Simulation summary

According to r2SCAN, Sc₂NbZn₆ intermetallic [P6/mmm] has a colour CIELAB (L*) of 75, a colour CIELAB (a*) of 1, a colour CIELAB (b*) of -1 and a colour CIELAB (C*) of 1.
According to r2SCAN, Co₂RhIr₂ intermetallic [P3̄m1] has a permittivity at 633 nm (ε1) of -26 and a permittivity at 633 nm (ε2) of 33.
At the r2SCAN level, Y₂PdAg₆ intermetallic [C2/m] shows an interband ε2 (0.5 eV) of 56, an interband ε2 (0.75 eV) of 33, an interband ε2 (1 eV) of 29, an interband ε2 (1.25 eV) of 24, an interband ε2 (1.5 eV) of 21 and an interband ε2 (2 eV) of 12.
At the r2SCAN level, PdInAgCu intermetallic [P4mm] (same cell size and shape as PdAuAgCu) (remark: doubtful) shows a mean Fermi velocity of 7.940 10⁵ m/s.
According to r²SCAN+rVV10, rubidium radium niobium sulfide (RbRaNbS₄) [P2₁/m] has a mean Bader charge (Rb) of 0.84 e, a mean Bader charge (Ra) of 1.54 e, a mean Bader charge (Nb) of 1.90 e and a mean Bader charge (S) of -1.07 e.
At the r2SCAN level, Ca₃Ag₂Zn₄ intermetallic [C2/m] shows an elastic constant (C11) of 72.8 GPa, an elastic constant (C12) of 46.4 GPa, an elastic constant (C13) of 23.9 GPa, an elastic constant (C22) of 84.0 GPa, an elastic constant (C23) of 45.5 GPa and an elastic constant (C33) of 71.5 GPa.
According to r²SCAN+rVV10 with HSE06 band edges, a film of BaHCl(101) on RbTbS₂(101̄4) (remark: 4f levels left out) has a valence offset (film less substrate) of -0.67 eV and a conduction offset (film less substrate) of 0.64 eV.
At the r²SCAN+rVV10 shifted to the HSE06 gap level, sodium indium neptunium chloride (Na₂InNpCl₈) [P1̄] shows a refractive index at long wavelengths of 1.74, an electronic permittivity of 3.04, a refractive index at 589 nm of 1.79, a birefringence at long wavelengths of 0.083, a birefringence at 589 nm of 0.119 and an onset of direct absorption at 1 per μm of 2.74 eV.
At the HSE06 level, Mo₂SSeTe₂ [R3m] shows a calculated band gap of 0.88 eV.
At the r2SCAN level, Ba(AsF3)(AsF6)2 [P212121] shows an electrons per atom (filled shells, Ba 5p) of 6.0, a band centre from the valence band top (filled shells, Ba 5p) of -9.36 eV, an electrons per atom (filled shells, As 4s) of 0.9, a band centre from the valence band top (filled shells, As 4s) of -7.28 eV, an electrons per atom (filled shells, As 4p) of 1.0 and a band centre from the valence band top (filled shells, As 4p) of -4.57 eV.
At the r2SCAN level, CsSbTeO6 [P312] shows a hole mass (in the ab plane) of 4.3 m_e and a hole mass (along c) of 5.8 m_e.
At the HSE06 level, lithium copper cobalt oxide (Li₃Cu₄CoO₈) [C2/m] shows a sizes of the largest moments within atomic spheres (Cu) of 0.98 μB and a sizes of the largest moments within atomic spheres (O) of 0.14 μB.
According to r2SCAN, CuAs3O8 [C2/m] has an electron mass (along b) of 0.54 m_e, an electron mass (at 13° from the normal to the bc plane) of 0.80 m_e and an electron mass (at 13° from c) of 1.1 m_e.
At the r²SCAN+rVV10 with HSE06 band edges level, a film of BaMg₂As₂(101̄1) on TiO₂(100) [P4₂/mnm] shows a valence offset (film less substrate) of 2.72 eV and a conduction offset (film less substrate) of 0.92 eV.
At the r²SCAN+D4 level, rubidium copper titanium sulfide (Rb₂Cu₂TiS₄) [P4₂/mcm] shows a lattice constant a of 5.566 Å and a lattice constant c of 13.207 Å. As measured, it has a = 5.605, c = 13.154 Å (153 K, X-ray diffraction).
At the r2SCAN level, ScCuAl intermetallic [Imma] shows a volume of 16.2 Å³ per atom.
At the r²SCAN-L level, IrGe [P213] shows a density of states within about 0.2 eV of the Fermi level of 0.205 states/eV per atom.
At the r²SCAN with HSE06 band edges level, N_O in calcium aluminum hafnium oxide (Ca₂Al₂Hf₂O₉) [Pbcn] (4c site (0, 0.48, 0.25), most favorable growth conditions for this defect) shows a formation energy with Fermi level in mid gap of 1.35 eV.
According to r²SCAN+rVV10, Cs2PaAt6 [Fm-3m] has a magnetic moment of 0.00 μB per atom.
According to r2SCAN, Y₃Co₂B₂N₃ [I4/mmm] has a magnetisation of 0.017 T and a spin polarisation at Fermi level of -26 %.
At the r²SCAN+rVV10 level, amorphous Ge33Se37S30 (remark: a learned potential made the glass) shows a density of 3.522 g/cm³, a Young's modulus of 16.886 GPa, a mean coordination of 2.663, a mean bond length of 2.314 Å and a formation energy of -0.227 eV/atom.
According to r²SCAN+rVV10, the Ag₂Al₂Te₃S (111̄) surface [C2] has a surface energy of 0.46 J/m².
According to HSE06, indium gallium antimonide (InGa₇Sb₈) [F4̄3m] has a complexity factor of the holes in HSE06 of 1.8, a hole mass in HSE06, in the lightest direction of 0.30 mₑ, a hole mass in HSE06, in the heaviest direction of 0.30 mₑ, a least vertical distance from the holes' band to the next, near its edge, in HSE06 of 0.00 eV, an assured complexity factor of the holes in HSE06 of 1.8 and an assured density-of-states mass of the holes in HSE06 of 0.44 mₑ.
At the r2SCAN level, KBrF₂ [R3̄m] shows a nearest neighbours (Br–F) of 1.98 Å and a nearest neighbours (K–F) of 2.68 Å.